Computed values

Formula, Symmetry, System, Theory, Remark, Result, lab value
Sr2MnTaO6, "I4/mmm, No. 139", -, HSE06, -, calculated direct gap Eg^dir 2.85 eV; calculated Eg^SOC 2.46 eV, -
CoPt7, "Fm-3m, No. 225", -, PBEsol+DMFT, -, largest long-lived d-shell local moment in the paramagnetic state 1.899 Bohr magnetons; largest instantaneous d-electron local moment 2.016 Bohr magnetons, -
TiNbZn2, P4/mmm, +1% uniaxial strain along [100], HSE12, -, DOS near EF (about ±0.2 eV) 0.419 states/eV per atom; mean magnitude of the group velocity on the Fermi surface 5.756 10⁵ m/s; strain energy Es 0.674 meV atom⁻¹; σ_uniaxial (tensile > 0) 1.523 GPa, -
Sc4CuGaAl2, "R-3m, No. 166", -, r2SCAN, -, bare Drude plasma energy 3.23 eV; energy of the lowest-lying plasmon 14.04 eV; solar absorptivity of the opaque material 47 %; light transmittance τv of a 10 nm layer 23 %; width of the hyperbolic region 0.00 eV; mean imaginary dielectric constant ε₂ due to interband transitions at wavelengths of 800 to 2500 nm 17, -
Si2N2O(110) (Cmc21) with a Cr3C2(001) (Pnma) overlayer, -, -, r2SCAN+rVV10, -, d_min (film–substrate) 1.94 Å; interface dipole potential step ΔV 0.196 eV, -
Pb3ZrF10, Cmcm, -, r2SCAN, -, electric field gradient Vzz at Zr -7.52 ×10²¹ V/m²; quadrupole asymmetry parameter for zirconium 0.85; modulus of the zirconium nuclear quadrupole coupling e²Qq/h 32.0 MHz; maximum zirconium nuclear quadrupole resonance (NQR) frequency 8.68 MHz, -
Cs2HgCdBr6, "P21/c, No. 14", -, r2SCAN+rVV10, -, Bader volume averaged over Cs sites 39.2 Å^3; Bader volume averaged over Hg sites 20.6 Å^3; Bader volume averaged over Cd sites 16.8 Å^3; Bader volume averaged over Br sites 37.0 Å^3, -
NaAg2InCl6, "R3, No. 146", under biaxial strain of -3% in the (0001) plane, HISS, -, calculated Eg (direct) 3.974 eV, -
Fe2Pd8Ag, "C2/m, No. 12", -, HSE06, -, DOS near EF (about ±0.4 eV) 0.405 states/eV per atom; spin polarization near the Fermi level -48.67 %; maximum atom-resolved spin moment 3.788 Bohr magnetons, -
filled skutterudite BaRu4Sb12, -, -, r2SCAN, -, directionally averaged linear thermal expansion coefficient αL at 1000 K 9.9 10⁻⁶/K; directionally averaged linear thermal expansion coefficient αL at 1300 K 10.0 10⁻⁶/K, -
CrGa12, "Im-3, No. 204", -, HSE12s, -, calculated bandgap 0.0 eV, -
SrRh2Ga2, "Fddd, No. 70", -, r2SCAN, -, interband contribution to ε2 at 3 eV 9.5; interband contribution to ε2 at 5 eV 4.1, -
Mg2HgSe3, "Cc, No. 9", -, r2SCAN and r2SCAN+rVV10, -, highest linear electro-optical (Pockels) coefficient 8.47 pm/V; largest EO figure of merit n³r 116 pm/V; largest electro-optic n³r normalised to the permittivity along the field 10.8 pm/V, -
Rh2AgZn3, "Cmmm, No. 65", "(010) facet, 6.3 Å thick film", vdW-DF3-opt1, doubtful: it includes the strain energy of another functional's geometry, surface energy per unit area 1.8 J/m2, -
LiTlScBr5, "C2/c, No. 15", -, r2SCAN+rVV10, -, calculated bandgap 2.9 eV, -
InGaAs2, -, "Ru hopping between interstitial positions, ordered zinc-blende, q = +1, unpaired electrons: 1", HSE06, "The search reached its limit of time before it had tried every likely hop, so a lower path is likelier than usual", (0 0 1) in-plane migration barrier 0.57 eV, -
Ca2MnPt3Ga4, "P-4m2, No. 115", -, r2SCAN, -, largest sphere-integrated spin magnetisation 3.82 Bohr magnetons, -
K2WO4, "Fd-3m, No. 227", -, PBEsol, -, electron effective mass 0.56 mₑ, -
Cs3AgHg2Cl8, "P-3m1, No. 164", -, r2SCAN+rVV10, -, minimum Hg–Cl interatomic distance 2.40 Å; minimum Ag–Cl interatomic distance 2.68 Å; minimum Cs–Cl interatomic distance 3.29 Å, -
Mn3SnC, "Pm-3m, No. 221", -, r2SCAN, -, maximum local magnetic moment 3.07 Bohr magnetons; magnetization 0.00 T; magnitude of the spin polarization at the Fermi level 0.00 %; energy of the lowest non-ferromagnetic order relative to the ferromagnetic state -84 meV per magnetic atom, "ordered moment 2.4 μB (cubic antiperovskite, powder, for Mn, neutron diffraction), saturation moment per atom 0.42 μB (perovskite, ferromagnetic, per Mn atom)"
Cs2ZrGe2O7, "C2/c, No. 15", -, r2SCAN, -, distance to the convex hull 0.0 meV atom⁻¹; crystal binding energy relative to isolated atoms 5.29 eV/atom; D_calc 5.17 g/cm³, -
amorphous Ge0.21Si0.15Se0.64, -, -, r2SCAN+D3, a learned potential made the glass, ΔE_form -0.283 eV/atom, -
LaYPd2, "Amm2, No. 38", -, HISS, -, DOS near EF (about ±0.2 eV) 0.520 states/eV per atom; mean magnitude of the group velocity on the Fermi surface 5.481 10⁵ m/s, -
Sc4SiSb, "P21/m, No. 11", -, r2SCAN, -, bare plasma frequency ωpl 1.64 eV; root mean square (RMS) electron velocity on the Fermi surface 1.81 ×10⁵ m/s; ρ0 × λ 34.5 ×10⁻¹⁶ Ω m²; lowest plasma frequency ωp 1.01 eV; plasma frequency along the direction where it is highest 2.33 eV; best-axis ρλ 17.3 ×10⁻¹⁶ Ω m², -
bandylite (H4CuBO4Cl), -, "substitutional Al on the B site, sublattice concentration 1/4", r2SCAN+D3(BJ), -, M_tot per cell 4 Bohr magnetons; maximum atom-resolved spin moment 0.747 Bohr magnetons, -
Sc2IrAg, "Fm-3m, No. 225", in the Sc2IrCu lattice, HSE06, -, calculated bandgap 0.0 eV, -
MnOF2, "P21/c, No. 14", "(100) facet, O-terminated, with O beneath, from the bulk band edges", r2SCAN, -, conduction band minimum below the vacuum level 5.8 eV, -
BiScSe3, "P21/m, No. 11", -, "strained cells' levels (r2SCAN, without spin-orbit coupling)", -, electron deformation potential 1.8 eV, -
C18H19NO, "P-1, No. 2", -, r2SCAN+rVV10, -, electric field gradient Vzz at O 20.2 ×10²¹ V/m²; quadrupole asymmetry parameter for oxygen 0.66; modulus of the oxygen nuclear quadrupole coupling e²Qq/h 12.5 MHz; maximum oxygen nuclear quadrupole resonance (NQR) frequency 3.51 MHz; electric field gradient Vzz at N -10.3 ×10²¹ V/m²; quadrupole asymmetry parameter for nitrogen 0.77, -
Zr24IrO47, "P1, No. 1", (10-2) facet, r2SCAN, may be polar, surface energy per unit area 1.4 J/m2, -
diamond-cubic Ge, "Fd-3m, No. 227", substitutional C next to substitutional B, r2SCAN, -, "lowest obtained energy ΔE_min at 4.01 Å defect spacing and charge -1, measured from the closest-pair configuration -0.27 eV; lowest obtained energy ΔE_min at 4.71 Å defect spacing and charge -1, measured from the closest-pair configuration -0.45 eV; lowest obtained energy ΔE_min at 5.68 Å defect spacing and charge -1, measured from the closest-pair configuration -0.41 eV", -
Ta2FePtSn2, "I-42d, No. 122", "vacant Sn site, defect formation energy minimized over growth conditions", r2SCAN with HSE06 band edges, -, formation energy (EF = Eg/2) 4.86 eV, -